DFT results

According to r2SCAN, NiScSi2 (#71) has a net magnetic moment of 0.00 μB/atom.

According to optB88-vdW, rock-salt SrSe (Fm-3m) (-3% biaxial strain in the (001) plane) has a volume of 29.3 Å³/atom. As measured, unstrained SrSe (Fm-3m) has a volume of 30.23 Å³/atom (diffraction).

According to HSE06, LiF (#36) has a calculated least direct gap of 9.86 eV. In experiments on LiF (Fm-3m), the band gap is 13.6 eV (direct, at zone centre).

At the r2SCAN level, NbSiP (#129) shows a density of 5.54 g/cm³, an energy above competing phases of 16 meV/atom, a cohesive energy of 5.55 eV/atom and a states at Fermi level of 0.23 per eV per atom.

According to r2SCAN, Co4Si3B (#146) has a formation energy of -0.31 eV/atom.

At the r2SCAN level, cubic perovskite TaSrO3 (#221) shows a density of 8.02 g/cm³, an energy above competing phases of 74 meV/atom, a cohesive energy of 6.78 eV/atom and a states at Fermi level of 0.22 per eV per atom.

At the r²SCAN+rVV10 level, MgI2O6 (#4) shows a density of 4.83 g/cm³, an energy above competing phases of -109 meV/atom and a cohesive energy of 3.46 eV/atom.

At the PBE level, NaHP2O6 (P-1) shows a volume of 15.2 Å³/atom.

According to r²SCAN+rVV10, InNaS2 (#8) has a net magnetic moment of 0.00 μB/atom.

At the PBEsol level, alpha-Sn (under biaxial strain of +1.5% in the (001) plane) shows a bulk modulus of 39 GPa. In the lab, unstrained Sn (Fd-3m) shows a bulk modulus of 42.5 GPa (semiconducting form).

According to HSE06, Al2CaSiO6 (#5) has a calculated band gap of 6.53 eV.

At the r²SCAN+rVV10 level, monoclinic ScOF (P21/c) shows a net magnetic moment of 0.00 μB/atom.

At the r2SCAN level, PbPd3SbS2 (#166) shows a net magnetic moment of 0.00 μB/atom.

At the PBEsol level, Ca3Dy3B5O15 (#186) shows a density of 5.39 g/cm³.

At the r2SCAN level, Pt3Pa (#194) shows a net magnetic moment of 0.00 μB/atom.

At the r²SCANh level, Ba2CoMnO6 (C2/m) shows a band gap by r2SCANh of 2.12 eV and an excess of the least direct gap over the band gap by r2SCANh of 0.11 eV.